The ionization potential of zinc is 9.39 eV.

Sodium has an ionization potential of 5.14 eV.

The ionization potential of astatine is 9.32 eV.

The measured ionization potential of thulium is 6.18 eV.

In the gas phase, gallium has an ionization potential of 6.00 eV as a free atom.

The ionization potential of hafnium is 6.83 eV.